crystal	symmetry	system	theory	remark	result	expt.
β-triboron silicide	-	antimony substituting for silicon, site 8i at 0.23 0.25 0.56, in the growth that favours it most	r2SCAN with HSE06 band edges	further charges may be stable	defect formation energy of the +1 charge state for E_F at the valence band edge -0.68 eV; defect formation energy of the 0 charge state for E_F at the valence band edge 1.45 eV	-
Mn2As	P4/nmm	-	r2SCAN meta-GGA	-	mean atomic volume 16 Å3/atom	volume = 14.86 Å³/atom (diffraction)
trigonal WNbAgO₆	#163	-	r2SCAN meta-GGA	has imaginary modes	electronic contribution to the dielectric constant 5.78; refractive index n 2.40; Δn 0.365; R (below E_g) 0.170; electronic part of the polarisability (α_el) 17.4 Å³ per formula unit; frequency of the highest polar LO mode 705 cm⁻¹	-
orthorhombic BiCu₂SbS₂F₄	#38	-	DFT (PBEsol)	-	computed lowest direct bandgap 2.021 eV	-
orthorhombic ZnRu₂Y₂	#71	-	HSE06 hybrid DFT	-	lowest ω_opt(Γ) (< 0 if imaginary) 110.2 cm⁻¹	-
cubic IrRuTaSc	#216	-	r2SCAN meta-GGA	-	optical reflectivity R at 450 nm 47 %; optical reflectivity R at 550 nm 46 %; optical reflectivity R at 633 nm 47 %; optical reflectivity R at 650 nm 47 %	-
monoclinic CuCaBaO₃(100)	#12	outermost layer BaCaO₂, subsurface Cu₂O₂, from the bulk band edges	HSE06 hybrid DFT	-	surface electron affinity 1.0 eV	-
monolayer ZrNCl on Cu(110)	-	-	r2SCAN+rVV10	-	unrelaxed work of separation W_sep 0.501 J/m2; monolayer–substrate separation 2.466 angstrom; contact work function 4.475 eV	-
tetragonal CuCoLa₂	#123	-	r2SCAN meta-GGA	-	computed energy band gap 0.0 eV	-
UMo2O8	Pban	-	r2SCAN+U shifted to the HSE06 gap	-	zero-frequency electronic refractive index 2.76; electronic contribution to the dielectric constant 7.62; refractive index at 589 nm 1.99; optical anisotropy Δn in the long-wavelength limit 0.814; 589 nm birefringence 2.063; photon energy hν at the 1 per micron onset of direct absorption 1.36 eV	-
tetragonal titanium diantimonide (TiSb₂)	#140	-	r2SCAN meta-GGA	-	mean atomic volume 22 Å3/atom	volume = 21.42 Å³/atom (293 K, diffraction)
rhombohedral Cu₄MgSc₃	#166	-	r2SCAN meta-GGA	-	optical dielectric constant (real part, 633 nm) -4.5; imaginary part of the dielectric constant at a wavelength of 633 nm 6.9	-